Compound & Space group & System & measured & Theory & Remark & Result \\
\hline
GaZn2CuTe4 & I-42m & - & - & r2SCAN meta-GGA & - & powder d 79.9 pm/V; largest d with pump and harmonic polarised alike 109 pm/V; Miller ratio 0.135 pm/V \\
Sn4HfS10 & C2/m & - & - & optB86b-vdW & - & calculated smallest direct gap 1.150 eV \\
TiHf2Ge & Cmcm & - & - & DFT (PBEsol) & - & formation energy -0.35 eV/atom \\
K3MoF7 & Cm & - & - & r2SCAN+U & - & site moments (Mo) 1.17 μB \\
NbTa7N4 & P3m1 & C(N) (site 4 of 4), 1-in-16 replacement & - & MACE-MPA-0 (machine-learned potential) & - & substitution energy 0.85 eV \\
magnesium orthogermanate & Fddd & (001) surface plane, 13.5 Å slab & - & r2SCAN meta-GGA & - & surface electron affinity 3.38 eV \\
molybdenum sesquioxide & R-3c & (10-17) surface plane & - & r2SCAN meta-GGA & - & work function 4.12 eV \\
TiHfBa2O6 & P4mm & V(Hf), at the chemical potential limit most favorable to the defect & - & r2SCAN with HSE06 band edges & further charges may be stable & formation energy with Fermi level in mid gap 2.04 eV \\
Pt3Mg2Ca3 & P63/mcm & - & - & r2SCAN meta-GGA & - & volume 21.7 Å³/atom \\
strontium tantalum oxynitride & Pmn21 & - & SrTaO2N (alloy, I4/mcm): band gap 2.16 eV (diffuse reflectance) & HSE06 hybrid DFT & - & calculated band gap 2.16 eV \\
barium orthostannate & Ama2 & - & - & DFT (PBEsol) & - & hole mass (harmonic mean over directions) 0.902 m_e \\
AgSn2GeTe4 & P2/m & - & - & r2SCAN+rVV10 & - & electrons per atom (filled shells, Ag 4d) 9.9; band centre from the Fermi level (filled shells, Ag 4d) -4.37 eV; electrons per atom (filled shells, Sn 5s) 1.8; band centre from the Fermi level (filled shells, Sn 5s) -6.49 eV; electrons per atom (filled shells, Sn 5p) 2.1; electrons per atom (filled shells, Ge 4s) 1.9 \\
W5Ta & Cmmm & -2.4% uniaxial deformation along [001] & - & r2SCAN meta-GGA & - & lowest optical phonon at the zone centre (negative if imaginary) 148.4 cm⁻¹ \\
Co4PdPt3 & C2/m & - & - & r2SCAN meta-GGA & - & nearest neighbours (Co–Co) 2.41 Å; nearest neighbours (Co–Pt) 2.59 Å; nearest neighbours (Pd–Pt) 2.68 Å \\
Sn(SO4)2·2H2O & P21/c & - & - & r2SCAN+rVV10 shifted to the HSE06 gap & - & refractive index at long wavelengths 1.62; electronic permittivity 2.63; refractive index at 589 nm 1.64; birefringence at long wavelengths 0.035; birefringence at 589 nm 0.036; Abbe number 68 \\
BiSn4Sr3 & I4/mcm & Mössbauer hyperfine parameters of 119Sn & - & r2SCAN meta-GGA & - & isomer shift against CaSnO3 or SnO2 (Sn) 2.28 mm/s; quadrupole splitting (Sn) -0.44 mm/s; field gradient Vzz (Sn) 5.34 ×10²¹ V/m²; field gradient's asymmetry (Sn) 0.11 \\
Ag4Mg7Ca3 & C2/m & Pb(Mg) (site 4 of 4), 1-in-21 replacement & - & HSE06 hybrid DFT & - & substitution energy -0.38 eV \\
Ni3B & Pnma & (201) surface, no spin & - & r2SCAN+rVV10 & - & surface energy 2.93 J/m2 \\
C16H12N2O5Pb & C2/c & (010) surface plane, outermost layer 2 O, subsurface 2 H, from the bulk band edges & - & r2SCAN+rVV10 & - & surface electron affinity 3.59 eV \\
LaSr2SbO6 & P21/c & - & - & r2SCAN meta-GGA & - & distance to the next valence band 0.00 eV \\
defect chalcopyrite ZnGa2Te4 & I-4 & Nd on Zn's site & - & r2SCAN+rVV10 with HSE06 band edges & - & unpaired electrons outside 4f shells (charge +1) 0.00; unpaired electrons outside 4f shells (charge 0) 1; unpaired electrons outside 4f shells (charge -1) 0.00 \\
Co11Sm3B4 & P6/mmm & - & - & r2SCAN meta-GGA & - & energy above hull 54 meV/atom; density 8.76 g/cm³; net moment without 4f moments 10.17 μB per formula unit \\
Zr5CuSn3 & P63/mcm & 119Sn Mössbauer spectrum & - & r2SCAN meta-GGA & - & isomer shift against CaSnO3 or SnO2 (Sn) 1.69 mm/s; quadrupole splitting (Sn) -0.78 mm/s; field gradient Vzz (Sn) 8.47 ×10²¹ V/m²; field gradient's asymmetry (Sn) 0.83 \\
P63/mmc TaS2(0001) on Pm-3m HoHg(111) & - & - & - & r2SCAN+rVV10 & - & work of separation 2.37 J/m²; shortest distance across 2.57 Å; contact potential 3.35 eV \\